DFT results

We ran r2SCAN+rVV10 on Cr2O8Pt (P-3) and found that its calculated band gap is 1.4 eV.

We ran r2SCAN on As2CaNi2 (P-3m1) and found that its mean Bader basin volume (Ca) is 13.5 Å³, its mean Bader basin volume (Ni) is 14.2 Å³ and its mean Bader basin volume (As) is 23.7 Å³.

We ran HSE06 on Ba2MgAsP (Cmc21) and found that its electronic permittivity is 7.57, its refractive index is 2.75, its birefringence is 0.097, its reflectance below the gap is 0.218 and its electronic polarisability is 25.6 Å³ per formula unit.

When B6CdO18SnSr6 (R-3) is calculated with r2SCAN, the elastic constant (C15) is 11.2 GPa.

When Y5NiS4 (C2/m) is calculated with r2SCAN, the unscreened plasma energy of free electrons is 2.53 eV, the least unscreened plasma energy over polarisations is 1.79 eV, the lowest plasmon is 17.05 eV, the plasmonic quality −ε1/ε2 at 633 nm is 0.23, the sunlight absorbed by an opaque piece is 51 % and the daylight through a 10 nm film is 54 %.

We ran HSE06 on S migration by the vacancy mechanism in Si (Fd-3m) (diamond-cubic, on Si's site, paired with a vacancy of Si, charge +1, unpaired electrons: 1) (remark: The lowest form's or the saddle's largest moves, in the smaller cell and then in HSE06, add up to over 0.8 Å, so HSE06's value is less sure) and found that its migration barrier (in all three dimensions) is 2.16 eV and its top of the highest hop in which the guest moves is 2.02 eV.

We ran r2SCAN on As2CaMn2 (I4/mmm) and found that its density is 4.87 g/cm³, its energy above competing phases is 84 meV/atom and its cohesive energy is 3.69 eV/atom.

We ran r2SCAN on the 193Ir Mössbauer spectrum of Al6Ir5Mn (Cmmm) and found that its mean isomer shift against Ir metal is -0.31 mm/s.

When Br_Se in Se3Zr (P21/m) (2e position (0.74, 0.25, 0.45), grown under conditions most conducive to this defect) is calculated with r2SCAN+rVV10 with HSE06 band edges (remark: further charges may be stable), the formation energy with Fermi level at valence band top (charge +1) is 0.09 eV and the formation energy with Fermi level at valence band top (charge 0) is 1.09 eV.

We ran r2SCAN on RhSn (P213) (remark: metallic, and in good metals electrons carry most of the heat) and found that its electronic thermal conductivity by Wiedemann Franz at 300 K is 15 W/(m K), its bulk over shear modulus is 2.56, its longitudinal sound speed is 4.76 km/s, its transverse sound speed is 2.41 km/s, its mean sound speed is 2.70 km/s, its Debye temperature is 312 K and its minimum lattice thermal conductivity is 0.80 W/(m K).

When Bi2Na3Se6Tm (C2/m) is calculated with r2SCAN+rVV10, the distance to the next valence band is 0.52 eV.

We ran r2SCAN+rVV10 with HSE06 band edges on Cd_Ag in AgCdCuSe4Sn (I-4) and found that its transition level above valence band (+1/0) is 0.61 eV and its transition level below conduction band (+1/0) is 0.01 eV.

When a PtZn4(010) slab (Cmcm) is calculated with r2SCAN, the surface energy is 1.2 J/m2.

When In12Mg17 (I-43m) is calculated with r2SCAN, the nearest neighbours (Mg–In) is 2.93 Å and the nearest neighbours (Mg–Mg) is 3.18 Å.

When a Zr3Mn gate on HfO2 is calculated with r2SCAN with HSE06 band edges (remark: a learned potential made the glass; doubtful), the hole barrier is 4.29 eV.

We ran r2SCAN with independent particles and HSE06's gap, at long wavelengths on Au3Pt9Sb16Y3Zr9 (R3) and found that its long-wave birefringence by independent particles is 0.015 and its long-wave refractive index by independent particles is 4.90.

When BaCl8CsFe2 (C2/m) is calculated with HSE06, the calculated band gap is 0.0 eV.

When Cu3Li (Pm-3m) is calculated with HSE06, the lowest optical phonon at the zone centre (negative if imaginary) is 159.3 cm⁻¹.

We ran r2SCAN+U on Ac2O7U2 (Fd-3m) and found that its calculated band gap is 1.0 eV.

When Cl4I2PtRb2 (I4/mmm) is calculated with r2SCAN+rVV10, the field gradient Vzz (Rb) is 1.11 ×10²¹ V/m², the field gradient's asymmetry (Rb) is 0.00, the quadrupole coupling size (Rb) is 3.58 MHz, the highest NQR line (Rb) is 1.79 MHz, the field gradient Vzz (I) is 83.9 ×10²¹ V/m² and the field gradient's asymmetry (I) is 0.00.

We ran r2SCAN on Ge3Ru2Sr (Cmcm) and found that its absorption of a small sphere in water (400 to 700 nm) is 20 μm²/μm³ and its absorption of a small sphere in water (700 to 1350 nm) is 7.3 μm²/μm³.

When Ca3O6Rh (R-3) (T/K = 600) is calculated with r2SCAN, the lattice thermal conductivity within one 100 nm grain (a) is 3.0 W/(m K), the lattice thermal conductivity within one 100 nm grain (b) is 3.0 W/(m K) and the lattice thermal conductivity within one 100 nm grain (c) is 2.5 W/(m K).

We ran r2SCAN on scheelite-type LuO4V and found that its bulk modulus is 166 GPa. Experiment gives LuO4V (I41/amd) a bulk modulus of 147 GPa (powder, high-pressure X-ray diffraction in methanol-ethanol).

When SrBiO2Br (Cmcm) (at 600 K) is calculated with r2SCAN, the median free path (heat carriers) is 6.5 nm, the median speed (heat carriers) is 1.9 km/s and the median lifetime (heat carriers) is 3.8 ps.